Simulation summary

HSE06 + spin-orbit coupling run on BaAgSb (space group P63/mmc) finished: thermopower S (undoped, T = 300 K) = 206 μV K⁻¹, thermopower S (undoped, T = 600 K) = 80 μV K⁻¹, thermopower S (undoped, T = 900 K) = 54 μV K⁻¹
r²SCAN + spin-orbit coupling run on BiMgO3 (space group Pnma), p-type carriers (remark: The undoped crystal's own electrons and holes change the coefficient by 10 μV/K or more up to 10²¹ per cm³ at 300 K, up to 10²¹ at 600 K and up to 10²¹ at 900 K, and the second set's often at heavier doping and lower temperature too. Those values hang on the overlap, and on giving electrons and holes the same relaxation time. r2SCAN can close a real gap. HSE06 gives these bands no gap) finished: thermoelectric power (TEP) at 300 K with doping of 1e+18 per cubic centimetre = 1 μV K⁻¹, thermoelectric power (TEP) at 300 K with doping of 1e+19 per cubic centimetre = 2 μV K⁻¹, thermoelectric power (TEP) at 300 K with doping of 1e+20 per cubic centimetre = 8 μV K⁻¹, thermoelectric power (TEP) at 300 K with doping of 1e+21 per cubic centimetre = 35 μV K⁻¹
DFT (LDA) run on tetragonal CsAuI3 perovskite (space group I4/mmm) finished: formation energy from the elements = -0.71 eV per atom
r²SCAN+rVV10 run on Ba12GaSi3S20 (space group Pm) finished: bulk modulus B0 = 46 GPa
r²SCAN with HSE06 band edges run on Ba3Sn2 (space group P43212), Ge on Sn's site, in the growth that favours it most finished: defect formation energy with EF halfway between the VBM and CBM = 0.25 eV
r²SCAN+U run on Fe2PaWO8 (space group I-4m2) finished: mean atomic volume = 12.2 Å^3/atom
r²SCAN+rVV10 with HSE06 band edges run on CaAgP(0001)/scandium oxysulfide (0001) interface finished: valence band offset Ev(CaAgP) − Ev(Sc2O2S) = 3.15 eV, conduction band offset Ec(CaAgP) − Ec(Sc2O2S) = 0.05 eV
r²SCAN+D3(BJ) run on rhombohedral Bi2Se3 (space group R-3m), +1.5% uniaxial strain along [1-100] finished: mean atomic volume = 29.1 Å^3/atom [observed: unstrained Bi2Se3 (R-3m): volume 28.38 Å³/atom (diffraction)]
DFT (r2SCAN) run on Ba3P14 (space group P21/c), temperature: 300 K finished: 50% quantile of the κL-weighted phonon frequency distribution for a 100 nm grain size = 32 cm⁻¹, 90% quantile of the κL-weighted phonon frequency distribution for a 100 nm grain size = 83 cm⁻¹
r²SCAN+rVV10 run on RbHg2InS4 (space group I222) finished: In quadrupolar coupling magnitude = 40.7 MHz, highest nuclear quadrupole resonance frequency of indium = 6.78 MHz, electric field gradient Vzz at S = -14.1 ×10²¹ V/m², S-site field-gradient asymmetry parameter = 0.76, S quadrupolar coupling magnitude = 23.6 MHz, highest nuclear quadrupole resonance frequency of sulfur = 12.9 MHz
PET-OMAD-S (machine-learned potential) run on TiVMoGa4 (space group I-4m2) finished: elastic stiffness c44 = 78.33 GPa, ν (Hill average) = 0.249, polycrystalline longitudinal sound velocity = 5.813 km/s, transverse wave speed cT in a polycrystalline solid = 3.358 km/s, Debye characteristic temperature from elastic data = 450.7 K
DFT (r2SCAN) run on La2Rh4ZnGe3 (space group P-4m2) finished: calculated VBM–CBM gap = 0.00 eV
DFT-PBEsol run on ZnSiN2 (space group R-3m) finished: effective mass of electrons = 0.43 m_0
DFT (r2SCAN) run on Sr2CaPt4Sb3 (space group P-4m2) finished: ratio of absorption cross-section to particle volume for a small sphere suspended in water at wavelengths of 400 to 700 nm = 20 μm²/μm³, ratio of absorption cross-section to particle volume for a small sphere suspended in water at wavelengths of 700 to 1350 nm = 8.1 μm²/μm³
r²SCAN+rVV10 run on Ba2Se3 (space group I41md) finished: calculated direct gap Eg^dir = 0.95 eV
r²SCAN+U run on NiAl2O4 (space group Cm) finished: E above hull = 26 meV per atom, ρ_calc = 4.49 g cm⁻³ [observed: NiAl2O4 (spinel, Fd-3m): density 4.45 g/cm³]
DFT (r2SCAN) run on Mo3Rh5 (space group Amm2) finished: elastic shear modulus = 149 GPa, elastic modulus = 381 GPa, lateral contraction ratio ν = 0.28, ρ_calc = 11.7 g cm⁻³, B = 290 GPa, elastic anisotropy index Aᵁ = 0.07
r²SCAN+SOC run on RhCu3 (space group P-6m2) finished: mean atomic volume = 12.2 Å^3/atom
r²SCAN+U+rVV10 run on Rb3Mn2Cl7 (space group I4/mmm) finished: effective mass of electrons = 2.30 m_0
r²SCAN with HSE06 band edges run on ZnTaO3F (space group P-1), F-on-O antisite (FO), 2i site at (0.21, 0.38, 0.9), under the growth conditions most favorable for the defect (remark: further charges may be stable) finished: defect formation energy with EF halfway between the VBM and CBM = -0.34 eV
rMS-RPBEl run on FePt6Zn (space group P4/mmm) finished: magnetic moment = 0.52 μ_B/atom
DFT (r2SCAN) run on TiPd12Au3 (space group P4/mmm) finished: magnetic moment = 0.05 μ_B/atom
Boltzmann equation in PET-MAD, on a structure that the potential relaxed and DFT didn't run on PbAl2O4 (lead aluminate) (space group Ama2), temperature: 300 finished: orientationally averaged κph at T = 300 K from the BTE with MLIP force constants = 2.38 W/m-K, largest eigenvalue of the κl tensor at 300 K (MLIP + BTE) = 3.13 W/m-K, lowest principal lattice thermal conductivity (LTC) at 300 K from a phonon BTE calculation with a machine learning potential (MLP) = 1.99 W/m-K, max/min LTC anisotropy at 300 K (MLIP-BTE) = 1.58, mean lattice contribution to the thermal conductivity at 300 K with all elements monoisotopic (Boltzmann equation, machine-learnt potential) = 2.39 W/m-K, average phonon linewidth as a percentage of frequency at 300 K from a BTE calculation with a machine learning potential (MLP) = 2.82 %
PBEsol+DMFT run on MnIn2 (space group P4/mmm) finished: largest long-lived d-shell local moment in the paramagnetic state = 3.112 μ_B, maximum instantaneous local moment of a d shell = 3.356 μ_B